Simulation summary

Q: What does PBEsol give for YInN2 (I41/amd, No. 141) (fixed ScInN2 cell)?
A: The computed direct band gap is 2.010 eV.

Task: estimate the HSE06 result for In2AlGaB2N6 (P1, No. 1) (at 3 GPa).
Answer: computed direct band gap 3.245 eV

Task: estimate the HSE06+D3(BJ) result for Ti2SnS5Te (P1, No. 1).
Answer: computed direct band gap 1.187 eV

Q: What does optB88-vdW give for Cs2Na2ZrS3Se (P1, No. 1) (fixed Cs2Ag2ZrS3Se cell)?
A: The computed direct band gap is 2.723 eV.

Experimentally, unstrained SiO2 (P42/mnm) has an optical gap of 8.75 eV (single crystal, 290 K, optical absorption threshold).
Task: estimate the HSE06 result for beta-cristobalite SiO2 (I-42d, No. 122) (biaxially strained by +4.5% in the (110) plane, cell otherwise fixed).
Answer: computed direct band gap 7.121 eV, E(ε) − E(0) 17.30 meV/atom and avg. in-plane stress (+ = tension) 4.062 GPa

Task: estimate the GW (G₀W₀@HSE06) result for half-Heusler LiCaP (F-43m, No. 216).
Answer: computed direct band gap 3.566 eV

Q: What does OFR2 give for C5H6N2O5 (P-1, No. 2)?
A: The computed direct band gap is 2.769 eV.

As measured, SrIn2O4 (tunnel structure, Pnma) has a band gap of 3.6 eV.
Q: What does LDA give for SrIn2O4 (R-3m, No. 166)?
A: The computed direct band gap is 0.948 eV.